Calculations on monoclinic LiSnF₅ (C2/c) with DFT (r2SCAN) yield an enthalpy of formation of -2.9 eV/atom.
With DFT-PBEsol, we obtain for orthorhombic TaVAu₆ (Cmmm) an enthalpy of formation of 0.0 eV/atom.
Calculations on A15 Zr₃Sn with hybrid DFT (HSE06) yield an enthalpy of formation of -0.4 eV/atom.
With DFT (LDA), we obtain for monoclinic Na₂LaYSe₄ (P2/m) (remark: doubtful: it includes the strain energy of another functional's geometry) an enthalpy of formation of -1.7 eV/atom.
With SOGGA, we obtain for tetragonal Ba₄Zn₆TlCdSn₈ (I-42m) (remark: doubtful: it includes the strain energy of another functional's geometry) an enthalpy of formation of -0.4 eV/atom.
Measurements on Bi2WO6 (Pca21) find a formation enthalpy of -1441 kJ/mol (oxide-melt solution calorimetry). Calculations on orthorhombic bismuth tungstate (Aea2) with r2SCAN+rVV10 yield an enthalpy of formation of -1.9 eV/atom.
With r2SCAN+D3(BJ), we obtain for Ga2AlP2As (P3m1) an enthalpy of formation of -0.5 eV/atom.
Calculations on orthorhombic Gd₂Ni₂Cu (Immm) with DFT (r2SCAN) yield an enthalpy of formation of -0.3 eV/atom.
Calculations on hexagonal LaNiSn (P6₃/mmc) with PET-OMat-S (machine-learned potential) yield an enthalpy of formation of -0.6 eV/atom.
Calculations on FePd6Zn5 (C2/m) with PET-OMat-S (machine-learned potential) yield an enthalpy of formation of -0.5 eV/atom.
Calculations on rhombohedral Pb₄FeSb₃O₁₃ (R3m) with r2SCAN+U yield an enthalpy of formation of -1.6 eV/atom.
With DFT (r2SCAN), we obtain for a statistically disordered mixed crystal of BaₓPb₁₋ₓTiO₃ (x = 0.095) (P4mm) an enthalpy of formation of -2.6 eV/atom.